- NiRu₃Y₂ (space group R3̄m), using the Sc₂Ru₃Ni cell parameters: DFT (r2SCAN) mean distance to the nearest neighbour 2.684 Å, mean distance from the Y site to its 16 nearest neighbours 3.012 Å
- CdGaSbO5 (space group C2/c): DFT (r2SCAN) field gradient Vzz (Cd) 17.0 ×10²¹ V/m², field gradient's asymmetry (Cd) 0.04, field gradient Vzz (Ga) 3.15 ×10²¹ V/m², field gradient's asymmetry (Ga) 0.91, quadrupole coupling size (Ga) 13.0 MHz, highest NQR line (Ga) 7.37 MHz
- Ca₂CuP₂O₈ (space group P1̄): r2SCAN and HSE06 highest polar longitudinal frequency 1125 cm-1
- InAuZrCl6 (space group P3m1): SevenNet-l3i5 (machine-learned potential) (remark: doubtful: it relaxed to a cell whose proportions differ from the given one's by over 8%) volume 39.2 Å³/atom
- a-Si₂N₂O, Cl replacing O: hybrid DFT (HSE06) (remark: this method missed its lab check in oxides; a learned potential made the glass) standard deviation over sites of the vertical level above valence band (charge 0 to +1) 0.34 eV
- zirconium monosulfide (space group P4/nmm): vdW-DF3-opt1 volume 17.6 Å³/atom [experiment: volume 19.88 Å³/atom (diffraction)]
- NpTlK₂Cl₆ (space group P2₁/c): r2SCAN+rVV10 site moments (Np) 3.68 μB
- AgSCN (space group C2/c), electrons: r2SCAN+SOC highest power factor over relaxation time (300 K) 7.0 ×10¹⁰ W/(m K² s), highest power factor over relaxation time (600 K) 21 ×10¹⁰ W/(m K² s), highest power factor over relaxation time (900 K) 36 ×10¹⁰ W/(m K² s)
- β-gallium oxide (space group C2/m), complex of Hf replacing Ga and C replacing O: hybrid DFT (HSE06) (remark: the host may rearrange around C_O–Hf_Ga(+3)) net spin moment (charge +3) 0 μB
- sulfur trioxide (space group P4̄2₁c): HSE06+D3(BJ) calculated band gap 7.59 eV
- Ta4InSiC2 (space group P-6m2): DFT (r2SCAN) formation energy -0.51 eV/atom
- potassium thioantimonate (space group Cmc2₁): DFT (r2SCAN) band edge's slope at 300 K (conduction edge at a fixed lattice) -0.92 meV/K, band edge's zero point shift (conduction edge at a fixed lattice) -196 meV, band edge's shift at 300 K (conduction edge at a fixed lattice) -372 meV
- Sn₃Ni₃Au (space group Cm), (010) slab, film thickness 10.0 Å: EV93 work function 3.97 eV
- Zn₄PtPdY₆ (space group Pmmm), m/n superlattice, m = 1, n = 1: PET-OMat-S (machine-learned potential) volume 22.4 Å³/atom
- Ru₄CrTa₅ (space group P4/mmm): DFT (r2SCAN) (remark: metallic, and in good metals electrons carry most of the heat) bulk over shear modulus 2.61, longitudinal sound speed 5.17 km/s, transverse sound speed 2.60 km/s, mean sound speed 2.92 km/s, Debye temperature 348 K, minimum lattice thermal conductivity 0.93 W/(m K)
- BaHBrCl (space group Pm), +1% (001) biaxial strain: DFT (r2SCAN) lowest optical phonon at the zone centre (negative if imaginary) 45.93 cm⁻¹, mean electronic relative permittivity 2.969, long-wavelength refractive index (mean over directions) 1.723
- CaRh2Al2 (space group P4/nmm), neutral Al vacancy (5-fold site), 30-atom cell: DFT (r2SCAN) mean outward shift of the defect site's first shell of neighbours -0.215 Å, largest shift of a host atom 0.323 Å
- K₂GeAs₂ (space group Ibam), K vacancy, in the growth regime where the defect forms most readily: r2SCAN+rVV10 with HSE06 band edges (remark: further charges may be stable) formation energy with Fermi level at valence band top (charge 0) 1.36 eV, formation energy with Fermi level at valence band top (charge -1) 1.63 eV
- LiVP2O7 (space group P21): r2SCAN+U electrons per atom (filled shells, V 3d) 3.0, band centre from the valence band top (filled shells, V 3d) -2.19 eV, electrons per atom (filled shells, P 3p) 1.1, band centre from the valence band top (filled shells, P 3p) -6.91 eV, electrons per atom (filled shells, O 2p) 5.0, band centre from the valence band top (filled shells, O 2p) -4.55 eV
- TiCuTeO₅ (space group P1̄): r2SCAN+rVV10 density 5.52 g/cm³, energy above competing phases 81 meV/atom, cohesive energy 5.04 eV/atom
- Ca3Ge4 (space group P63/m), In on Ge's site, site 6h at 0.37 0.06 0.25: r2SCAN with HSE06 band edges unpaired electrons (charge 0) 1, unpaired electrons (charge -1) 0.00
- P63/m Nb3Se4(10-10) on Fm-3m CaTe(100): r2SCAN+rVV10 (remark: this method failed a lab check: work of separation) work of separation 0.77 J/m²
- Am₂NaS₃ (space group Immm): DFT (r2SCAN) nearest neighbours (Am–S) 2.83 Å, nearest neighbours (Na–S) 2.85 Å
- InK₃Br₄ (space group I4/mmm), (100) slab, film thickness 6.5 Å: DFT (LDA) calculated band gap 3.18 eV